Calculations on Cs₂BaEuCl₆ (space group P2₁/c, monoclinic) with PBE yield a maximum atomic magnetic moment μ_max of 6.84 μ_B, a magnetic polarization J of 0.21 T and a ferromagnetic stabilization energy relative to the lowest competing magnetic order of 0.0 meV per magnetic atom.
With r²SCAN, we obtain for BeUO₄ (space group Cmcm, orthorhombic) a ΔH_f of -3.07 eV atom⁻¹.
Calculations on L12 PtCu₃ (at 6 GPa) with PET-OMAD-S (machine-learned potential) yield a V/N of 11.9 A^3/atom.
As measured, VRu (Pm-3m) has a volume of 13.37 Å³/atom (diffraction). Calculations on B2 VRu (space group Pm-3m) with LDA yield a V/N of 12.9 A^3/atom.
Calculations on alpha-Zr₂N₂S (-1.5% biaxial strain in the (0001) plane) with PBEsol yield a G_VRH of 86.81 GPa, an isotropic Young's modulus in the Voigt–Reuss–Hill (VRH) scheme of 225.3 GPa, an elastic stiffness coefficient c11 of 315.0 GPa, an elastic stiffness coefficient c12 of 172.3 GPa and an elastic stiffness coefficient c13 of 110.1 GPa.
With spline MEAM (force field), we obtain for bcc Ta (-0.5% biaxial strain in the (001) plane) a strain energy of 0.679 meV/atom and an average in-plane stress (σ_xx + σ_yy)/2 (tensile > 0) of -1.187 GPa.
With MACE-MPA-0 (machine-learned potential), we obtain for W2Ta (space group P-3m1) (remark: without LO-TO splitting) a maximum zone-center phonon frequency (no LO-TO splitting) of 194 cm^-1.
With r²SCAN, we obtain for Pt2B (space group Pnnm) a net spin moment of 0.00 μB/atom.
Calculations on a sheet of α-MoO3 (space group Pnma) (1 layer) with LDA yield a cleavage energy of 0.41 J/m^2.
Calculations on Ni₂Ga₃ (space group P-3m1, trigonal) (-1% biaxial strain in the (0001) plane) with PBEsol yield an e-ph resistivity at 300 K (I ∥ ab) of 5.934 μΩ·cm, a phonon-induced electrical resistivity in the c direction at 300 K of 8.613 μΩ·cm, an EPC constant λ of 0.170 and an electron mean free path λ (300 K) of 20.43 nm.
Measurements on V2O3 (C2/c) find a band gap of 0.6 eV (at an unstated temperature). With PBEsol+DMFT at 600 K, paramagnetic, we obtain for corundum-type V₂O₃ (double counting: following, kelvin: 600) an energy gap from paramagnetic DMFT of 0.0 eV, a m*/m_DFT from DMFT of 4.5, a Sommerfeld coefficient γ per formula unit from DMFT of 69.6 mJ/(mol K²), a largest long-lived local moment of the paramagnet along a single axis from dynamical mean-field theory of 1.5 μ_B and a largest equal-time local moment ⟨m_z²⟩^(1/2) from dynamical mean-field theory (DMFT) of 2.03 μ_B.
With r2SCAN+rVV10, we obtain for La₂In₂Br (space group P6₃/mmc, hexagonal) a ρ_calc of 6.40 g/cc, an energy relative to the most stable decomposition products of 126 meV/atom, a crystal binding energy relative to isolated atoms of 4.06 eV atom⁻¹ and an electronic density of states at the Fermi level N(E_F) of 0.55 per eV per atom.
With PBEsol, we obtain for B2 PdCu (space group Pm-3m, cubic) (remark: without LO-TO splitting) a maximum zone-center phonon frequency (no LO-TO splitting) of 223 cm^-1.
With r²SCAN, we obtain for Ti₃NbN₄ (space group Pm-3m, cubic) a compression modulus of 305 GPa.
With PBEsol, we obtain for the (11-20) surface of 6R-CaSi₂ (3.8 Å film) a surface energy of 0.95 J/m^2.
Calculations on CdPSeS₂ (space group C2/m, monoclinic) with rev-vdW-DF2 yield a V/N of 23.4 A^3/atom.
Calculations on Ga2PSb (space group I-42d) (on the lattice of Ga2PAs) with HSE06 yield a calculated electronic band gap of 1.58 eV.
Calculations on half-Heusler HfPdSn (space group F-43m) with r²SCAN yield a ΔH_f of -0.78 eV atom⁻¹.
With r2SCAN+rVV10, we obtain for YPtI (space group R-3m) a hole effective mass in the heaviest direction of 40.11 m₀, an energy separation to the next band at the valence band maximum of 0.56 eV, a minimum energy separation to the next conduction band for states near the CBM of 1.25 eV, a minimum splitting between the top two valence bands near the VBM of 0.00 eV, a magnitude of the exchange splitting of the conduction band edge of 0.00 eV and an abs(E_v↑ − E_v↓) of 0.00 eV.
Calculations on Li3BaCuSe3 (space group R3m) with HSE06 yield a calculated electronic band gap of 2.35 eV.
Calculations on Li₄Zn₄P₃N (space group P-43m, cubic) with PET-OMAD-S (machine-learned potential) yield a ΔH_f of -0.44 eV atom⁻¹.
In the lab, unstrained Li2O (antifluorite, Fm-3m) shows a highest zone-centre phonon of 520 cm⁻¹ (powder, Raman spectroscopy). Calculations on antifluorite Li₂O (+2.25% shear strain between [001] and [110]) with PBEsol (remark: without LO-TO splitting) yield a maximum zone-center phonon frequency (no LO-TO splitting) of 539 cm^-1.
With PBE, we obtain for Li₂Ba₃Ag₂Au₂ (space group I4/mmm, tetragonal) a ρ_calc of 6.69 g/cc, an energy relative to the most stable decomposition products of 55 meV/atom, a crystal binding energy relative to isolated atoms of 2.63 eV atom⁻¹ and an electronic density of states at the Fermi level N(E_F) of 0.71 per eV per atom.
Calculations on NaInSe2 (space group I4/mcm) with HSEsol yield a net spin moment of 0.00 μB/atom.
Calculations on Cu₅Te₂Br (space group P2₁2₁2₁, orthorhombic) with r²SCAN yield a V/N of 19.3 A^3/atom.
With HSE06, we obtain for RbBiMgPdO₆ (space group P312, trigonal) a calculated lowest direct bandgap of 3.83 eV.
With an optimally tuned hybrid (PBE-based, with a spin-orbit correction), we obtain for SnPO3F (space group P21/c) a calculated optimally tuned hybrid-functional separation between the lowest direct gap and the fundamental gap of 0.00 eV.
Calculations on Nb₂VCN₂ (space group P-6m2, hexagonal) with PBEsol+SOC (remark: doubtful: it includes the strain energy of another functional's geometry) yield a ΔH_f of -0.95 eV atom⁻¹.
With HSE06, we obtain for La2O2(CN2) (space group Fmm2) a calculated electronic band gap of 3.63 eV.
Measurements on MgO (Fm-3m) find a volume of 9.34 Å³/atom (300 K, diffraction). With PBE+D3(BJ), we obtain for MgO (space group Fm-3m) a V/N of 9.3 A^3/atom.
With r²SCAN, we obtain for YbCl₂ (space group Fm-3m, cubic) a r2SCAN-calculated ε_inf of 3.79.
With r2SCAN+rVV10, we obtain for RbNaTl₂Te₄ (space group I422, tetragonal) a ρ_calc of 6.28 g/cc, an energy relative to the most stable decomposition products of 48 meV/atom and a crystal binding energy relative to isolated atoms of 2.66 eV atom⁻¹.